DFT (PBE) gives rocksalt BrNa (space group Fm3̄m, cubic) a directionally averaged linear coefficient of thermal expansion (CTE) at 300 K of 44.81 ppm/K, a mean Gruneisen parameter ⟨γ⟩ (300 K) of 1.778, a heat capacity at constant pressure (300 K) of 52.24 J/(mol K) and a standard entropy at 298.15 K of 89.12 J/(mol K). Experimentally, it has a linear thermal expansion coefficient of 43 10⁻⁶/K (NaCl type), a Grüneisen parameter of 1.56 (298.15 K, thermodynamic), a heat capacity of 51.38 J/(mol K) (298 K) and a standard entropy of 87.2 J/(mol K) (298 K).
PET-OMAD-S (machine-learned potential) gives LiNaNb₂O₆ (space group R3, rhombohedral) a directionally averaged linear coefficient of thermal expansion (CTE) at 300 K of 20.23 ppm/K, a mean Gruneisen parameter ⟨γ⟩ (300 K) of 1.574, a heat capacity at constant pressure (300 K) of 199.4 J/(mol K) and a standard entropy at 298.15 K of 200.4 J/(mol K).
DFT (PBEsol) predicts that rocksalt BrK (space group Fm3̄m, cubic) has a directionally averaged linear coefficient of thermal expansion (CTE) at 300 K of 38.32 ppm/K, a mean Gruneisen parameter ⟨γ⟩ (300 K) of 1.575, a heat capacity at constant pressure (300 K) of 51.68 J/(mol K) and a standard entropy at 298.15 K of 95.58 J/(mol K). When BrK (Fm-3m) is measured, the linear thermal expansion coefficient is 40.5 10⁻⁶/K, the Grüneisen parameter is 1.47 (high-temperature harmonic limit, corrected to fixed volume, thermal expansion and bulk modulus), the heat capacity is 52.3 J/(mol K) (300 K) and the standard entropy is 95.9 J/(mol K) (298.15 K, evaluated compilation).
DFT (PBEsol) gives rock-salt CsCl (space group Fm-3m) a directionally averaged linear coefficient of thermal expansion (CTE) at 300 K of 36.62 ppm/K, a mean Gruneisen parameter ⟨γ⟩ (300 K) of 1.632, a heat capacity at constant pressure (300 K) of 51.86 J/(mol K) and a standard entropy at 298.15 K of 104.82 J/(mol K). Measurements on CsCl (CsCl structure, Pm-3m) find a linear thermal expansion coefficient of 45.6 10⁻⁶/K (270 K, optical interference). Measurements on CsCl (CsCl type, Pm-3m) find a Grüneisen parameter of 2.06 (270 K, thermal expansion). Measurements on CsCl (Pm-3m) find a heat capacity of 52.6 J/(mol K) (298 K) and a standard entropy of 101.17 J/(mol K) (298 K).
DFT (PBE) predicts that InN₂Sc (space group P4/mmm, tetragonal) has a directionally averaged linear coefficient of thermal expansion (CTE) at 300 K of 11.30 ppm/K, a mean Gruneisen parameter ⟨γ⟩ (300 K) of 2.165, a heat capacity at constant pressure (300 K) of 84.28 J/(mol K) and a standard entropy at 298.15 K of 86.40 J/(mol K).
DFT (PBEsol) gives xenotime-type LuO₄P a directionally averaged linear coefficient of thermal expansion (CTE) at 300 K of 4.529 ppm/K, an α⊥c(300 K) of 4.160 ppm/K, a CTE ∥ c at 300 K of 5.266 ppm/K, a mean Gruneisen parameter ⟨γ⟩ (300 K) of 0.858, a heat capacity at constant pressure (300 K) of 100.98 J/(mol K) and a standard entropy at 298.15 K of 99.42 J/(mol K). Measurements on it find a linear thermal expansion coefficient of 6.44 10⁻⁶/K (zircon, 298 to 1273 K, average over axes, high-temperature XRD), a linear thermal expansion coefficient of 6 10⁻⁶/K (in the basal plane, 298 to 1273 K, high-temperature powder XRD), a linear thermal expansion coefficient of 7.2 10⁻⁶/K (along c, 298 to 1273 K, high-temperature powder XRD), a heat capacity of 99.72 J/(mol K) (298.15 K, fit to adiabatic and drop calorimetry) and a standard entropy of 99.72 J/(mol K) (298.15 K, adiabatic calorimetry).
DFT (PBE) gives rocksalt InTe a directionally averaged linear coefficient of thermal expansion (CTE) at 300 K of 24.76 ppm/K, a mean Gruneisen parameter ⟨γ⟩ (300 K) of 2.252, a heat capacity at constant pressure (300 K) of 52.46 J/(mol K) and a standard entropy at 298.15 K of 104.26 J/(mol K). In experiments on InTe (I4/mcm), the heat capacity is 50.68 J/(mol K) (298.15 K, adiabatic calorimetry) and the standard entropy is 102 J/(mol K) (298.15 K, adiabatic calorimetry).
DFT (PBEsol) gives AuCu₆Pd (space group Fm3̄m, cubic) a directionally averaged linear coefficient of thermal expansion (CTE) at 300 K of 12.98 ppm/K, a mean Gruneisen parameter ⟨γ⟩ (300 K) of 2.141, a heat capacity at constant pressure (300 K) of 195.68 J/(mol K) and a standard entropy at 298.15 K of 273.28 J/(mol K).
DFT (PBE) gives H₂KRb (space group P4/mmm, tetragonal) (remark: doubtful) a directionally averaged linear coefficient of thermal expansion (CTE) at 300 K of 42.60 ppm/K, a mean Gruneisen parameter ⟨γ⟩ (300 K) of 1.243, a heat capacity at constant pressure (300 K) of 82.56 J/(mol K) and a standard entropy at 298.15 K of 118.24 J/(mol K).
DFT (PBEsol) gives rocksalt CHf (space group Fm3̄m, cubic) a directionally averaged linear coefficient of thermal expansion (CTE) at 300 K of 5.345 ppm/K, a mean Gruneisen parameter ⟨γ⟩ (300 K) of 1.603, a heat capacity at constant pressure (300 K) of 37.88 J/(mol K) and a standard entropy at 298.15 K of 38.84 J/(mol K). Experimentally, CHf (Fm-3m) has a linear thermal expansion coefficient of 6.8 10⁻⁶/K (ceramic), a heat capacity of 37.4 J/(mol K) (B1) and a standard entropy of 9.85 cal/(mol K) (298 K).
DFT (PBEsol) predicts that Pb (space group Fm3̄m, cubic) (under 1 GPa pressure) has a directionally averaged linear coefficient of thermal expansion (CTE) at 300 K of 20.75 ppm/K, a mean Gruneisen parameter ⟨γ⟩ (300 K) of 2.275, a heat capacity at constant pressure (300 K) of 26.22 J/(mol K) and a standard entropy at 298.15 K of 61.34 J/(mol K). Experiment gives Pb (Fm-3m) at ambient pressure a linear thermal expansion coefficient of 29.3 10⁻⁶/K (sheet and pipe), a Grüneisen parameter of 2.7 (polycrystal, lattice part, low-temperature limit, low-temperature thermal expansion) and a standard entropy of 64.81 J/(mol K) (298.15 K). Experiment gives Pb (fcc, Fm-3m) at ambient pressure a heat capacity of 26.7 J/(mol K) (293 K).
DFT (PBEsol) gives B1 CaTe a directionally averaged linear coefficient of thermal expansion (CTE) at 300 K of 15.57 ppm/K, a mean Gruneisen parameter ⟨γ⟩ (300 K) of 1.479, a heat capacity at constant pressure (300 K) of 49.22 J/(mol K) and a standard entropy at 298.15 K of 80.98 J/(mol K). When it is measured, the standard entropy is 80.8 J/(mol K) (B1, 298.15 K).